Simulation summary

Q: What does vdW-DF2 give for lawrencite (ferrous chloride)?
A: The site-resolved spin magnetic moment of Fe is 3.50 μB.
Measurements on it find an ordered moment of 4.2 μB (for Fe, 4.2 K).

Task: estimate the DFT-HSE06 result for orthoferrosilite (ferrous metasilicate).
Answer: site-resolved spin magnetic moment of Fe 3.49 μB

Q: What does revPBE give for gillespite I (BaFeSi₄O₁₀)?
A: The site-resolved spin magnetic moment of Fe is 3.35 μB.

Task: estimate the RPBE result for diiron phosphide (space group P6̄2m).
Answer: site-resolved spin magnetic moment of Fe 2.27 μB
Experimentally, it has an ordered moment of 1.7 μB (single crystal, for Fe, 77 K, polarized neutron diffraction at liquid-nitrogen temperature).